Compound	Space group	experiment	Theory	Result
BaH2TeO2F4	Pmn21	-	r2SCAN	shear modulus 16.3 GPa; Young's modulus 42.8 GPa; Poisson ratio 0.31; density 4.56 g/cm³; hydrostatic bulk modulus 38.4 GPa; universal anisotropy index 0.92
Pb$_{2}$HgUO$_{8}$	Pmmm	-	r2SCAN	shear modulus 39 GPa; Young's modulus 106 GPa
MgV$_{4}$O$_{8}$F$_{4}$	P1	-	r2SCAN+U	shear modulus 39.2 GPa; Young's modulus 95.3 GPa; Poisson ratio 0.21; density 3.40 g/cm³; hydrostatic bulk modulus 49.7 GPa; universal anisotropy index 0.80
CrRu$_{3}$Si$_{2}$	P-3m1	-	r2SCAN	shear modulus 157 GPa; Young's modulus 394 GPa
pyrochlore samarium dititanate	-	bulk modulus 185.4 GPa (pyrochlore, single crystal, single-crystal high-pressure XRD)	r2SCAN	shear modulus 107 GPa; Young's modulus 274 GPa; Poisson ratio 0.27; density 6.31 g/cm³; hydrostatic bulk modulus 202 GPa; universal anisotropy index 0.00
wilhelmkleinite (ZnFe$_{2}$(AsO$_{4}$)$_{2}$(OH)$_{2}$)	-	-	r2SCAN+U	shear modulus 50.8 GPa; Young's modulus 130 GPa; Poisson ratio 0.28; density 4.32 g/cm³; hydrostatic bulk modulus 97.5 GPa; universal anisotropy index 0.40
Bi$_{3}$InS$_{6}$	P2$_{1}$/m	-	r2SCAN+rVV10	shear modulus 20.3 GPa; Young's modulus 51.2 GPa; Poisson ratio 0.26; density 6.31 g/cm³; hydrostatic bulk modulus 33.3 GPa; universal anisotropy index 1.4
BaAgGaF6	P312	-	r2SCAN	shear modulus 12.9 GPa; Young's modulus 36.0 GPa; Poisson ratio 0.39; density 4.68 g/cm³; hydrostatic bulk modulus 51.9 GPa; universal anisotropy index 2.9
Cd(H$_{2}$PO$_{3}$)$_{2}$·H$_{2}$O	P-1	-	r2SCAN+rVV10	shear modulus 16.8 GPa; Young's modulus 43.8 GPa; Poisson ratio 0.30; density 3.00 g/cm³; hydrostatic bulk modulus 33.0 GPa; universal anisotropy index 2.1
NbAs	P-6m2	NbAs (tetragonal, I41md): density 7.93 g/cm³, bulk modulus 180 GPa (high-pressure XRD)	r2SCAN	shear modulus 104 GPa; Young's modulus 259 GPa; Poisson ratio 0.24; density 7.92 g/cm³; hydrostatic bulk modulus 164 GPa; universal anisotropy index 1.0
HoMgSn	I4/mmm	-	r2SCAN	shear modulus 42.8 GPa; Young's modulus 105 GPa; Poisson ratio 0.22; density 6.79 g/cm³; hydrostatic bulk modulus 63.0 GPa; universal anisotropy index 0.63
Zr$_{6}$TiBi$_{2}$	P-62m	-	r2SCAN	shear modulus 46.1 GPa; Young's modulus 119 GPa; Poisson ratio 0.30; density 8.05 g/cm³; hydrostatic bulk modulus 95.7 GPa; universal anisotropy index 0.49
Co$_{3}$RhSn$_{3}$Ge$_{3}$Te$_{6}$	R-3	-	r2SCAN	shear modulus 58 GPa; Young's modulus 141 GPa
Gd$_{2}$MgIrO$_{6}$	P2$_{1}$/c	-	r2SCAN	shear modulus 71.8 GPa; Young's modulus 190 GPa; Poisson ratio 0.32; density 8.90 g/cm³; hydrostatic bulk modulus 179 GPa; universal anisotropy index 0.52
YSc$_{3}$Zn$_{8}$	P3m1	-	r2SCAN	shear modulus 52.2 GPa; Young's modulus 131 GPa; Poisson ratio 0.25; density 6.04 g/cm³; hydrostatic bulk modulus 86.8 GPa; universal anisotropy index 0.00
Rb$_{2}$MnCl$_{5}$	I4mm	-	r2SCAN+U+rVV10	shear modulus 7.0 GPa; Young's modulus 18.3 GPa; Poisson ratio 0.31; density 2.82 g/cm³; hydrostatic bulk modulus 16.5 GPa; universal anisotropy index 0.49
Ni$_{2}$Fe$_{6}$O$_{9}$(TeO$_{3}$)$_{2}$	R32	-	r2SCAN+U+rVV10	shear modulus 45 GPa; Young's modulus 112 GPa
Ho$_{2}$HgO$_{4}$	C2/m	-	r2SCAN	shear modulus 54.8 GPa; Young's modulus 144 GPa; Poisson ratio 0.31; density 9.71 g/cm³; hydrostatic bulk modulus 125 GPa; universal anisotropy index 0.57
c-boron nitride	-	shear modulus 405 GPa (cubic, polycrystal, 298 K, binderless sintered, grain size 2-12 um), Young's modulus 900 GPa (cubic, polycrystal, sintered)	PBEsol	shear modulus 388 GPa; Young's modulus 872 GPa
alpha-NaHg	-	-	r2SCAN	shear modulus 8.1 GPa; Young's modulus 21.5 GPa; Poisson ratio 0.33; density 7.39 g/cm³; hydrostatic bulk modulus 21.2 GPa; universal anisotropy index 0.53
chantalite (CaAl$_{2}$SiO$_{4}$(OH)$_{4}$)	-	density 2.8 g/cm³ (chantalite, tetragonal)	r2SCAN	shear modulus 64.8 GPa; Young's modulus 161 GPa; Poisson ratio 0.24; density 2.98 g/cm³; hydrostatic bulk modulus 102 GPa; universal anisotropy index 0.10
Ta$_{3}$Al$_{3}$C	Fd-3m	-	r2SCAN	shear modulus 123 GPa; Young's modulus 308 GPa; Poisson ratio 0.25; density 10.4 g/cm³; hydrostatic bulk modulus 204 GPa; universal anisotropy index 0.03
La$_{2}$Rh$_{3}$Al	R-3m	-	r2SCAN	shear modulus 41.7 GPa; Young's modulus 112 GPa; Poisson ratio 0.34; density 8.86 g/cm³; hydrostatic bulk modulus 115 GPa; universal anisotropy index 1.5
Sc3SnO	Pm-3m	-	r2SCAN	shear modulus 33 GPa; Young's modulus 90 GPa